Simulation summary

Q: What does r²SCAN+rVV10 give for PdF2 (P21/c)?
A: The volume is 13 Å³/atom.
In experiments on PdF2 (P42/mnm), the volume is 13.87 Å³/atom (diffraction).

Q: What does PBEsol give for Si2CGe (Pmn21)?
A: The volume is 15 Å³/atom.

Q: What does r²SCAN give for BaTiPdAs2 (I-4m2)?
A: The volume is 23 Å³/atom.

Task: estimate the HSE06 result for HfSiO4 (P63mc).
Answer: volume 23 Å³/atom
As measured, HfSiO4 (I41/amd) has a volume of 10.73 Å³/atom (diffraction).